DFT results

1. Y4C7 [P21/c]: r2SCAN magnetic moment 0.00 μ_B/atom
2. HoRhSn [P-62m]: r2SCAN (remark: 4f moments left out) magnetic moment 0.00 μ_B/atom
3. UV2O6 [P-31m]: r2SCAN+U magnetic moment 0.44 μ_B/atom
4. GaAlTe5 [I-4]: r2SCAN+rVV10 magnetic moment 0.00 μ_B/atom
5. K2MnTe2 [Ibam]: BLYP magnetic moment 1.00 μ_B/atom
6. Na5ZnSiP [Pmm2]: LAK magnetic moment 0.00 μ_B/atom
7. Pt11Zn5 [P2/m]: r2SCAN magnetic moment 0.00 μ_B/atom
8. MgTi4N5 [Immm]: r2SCAN magnetic moment 0.00 μ_B/atom
9. SnBrF [Pnma]: vdW-DF-cx magnetic moment 0.00 μ_B/atom
10. Li2PrSb2 [P-3m1]: r2SCAN+rVV10 (remark: 4f moments left out) magnetic moment 0.00 μ_B/atom
11. Li7Ba2Zn [Imm2]: PBEsol magnetic moment 0.00 μ_B/atom
12. CsVWO6 [C2]: r2SCAN magnetic moment 0.00 μ_B/atom
13. Hf2CuSb3 [P-4m2]: r2SCAN magnetic moment 0.00 μ_B/atom
14. Na2NiGaO4 [P-1]: r2SCAN+U magnetic moment 0.00 μ_B/atom
15. sodium bisulfide [R3m]: r2SCAN+rVV10 magnetic moment 0.00 μ_B/atom
16. LiMnCrF6 [P321]: r2SCAN+U magnetic moment 0.44 μ_B/atom; vs expt.: LiMnCrF6 (phase not stated): saturation moment per atom 0.456 μB (4.2 K)
17. Ba2GaGeN [P21/m]: r2SCAN+rVV10 magnetic moment 0.00 μ_B/atom
18. PbCr2Se4 [P2/m]: r2SCAN magnetic moment 0.86 μ_B/atom
19. CsBe2F5 [P31m]: HSE06 magnetic moment 0.00 μ_B/atom
20. Sm2MgCoO6 [P21/c]: r2SCAN+U (remark: 4f moments left out) magnetic moment 0.00 μ_B/atom
21. Ag2HgSnTe4 [I-4]: r2SCAN+rVV10 magnetic moment 0.00 μ_B/atom
22. BAsO3 [P1]: r2SCAN magnetic moment 0.00 μ_B/atom
23. cobalt(II) metavanadate [C2]: r2SCAN magnetic moment 0.00 μ_B/atom; vs expt.: CoV2O6 (P-1): saturation moment per atom 0.3222 μB (powder, in a saturating field, 2 K, magnetisation isotherm)
24. NaFe(SO4)F [C2/c]: r2SCAN magnetic moment 0.00 μ_B/atom
25. KYMn2O6 [Cmmm]: r2SCAN magnetic moment 0.00 μ_B/atom
26. LiCa2AlSi2 [Pmc21]: r2SCAN magnetic moment 0.00 μ_B/atom
27. Ni5P [P4/mcc]: PBE magnetic moment 0.00 μ_B/atom
28. BiCd4O(BO3)3 [Cm]: HSE06 magnetic moment 0.00 μ_B/atom
29. LiTiVO5 [Aem2]: r2SCAN magnetic moment 0.00 μ_B/atom
30. cesium tetrahydroborate [F-43m]: r2SCAN magnetic moment 0.00 μ_B/atom
31. Ge2Te3I4 [R-3m]: r2SCAN+D4 magnetic moment 0.00 μ_B/atom
32. Li5Tl2 [R-3m]: PBE magnetic moment 0.00 μ_B/atom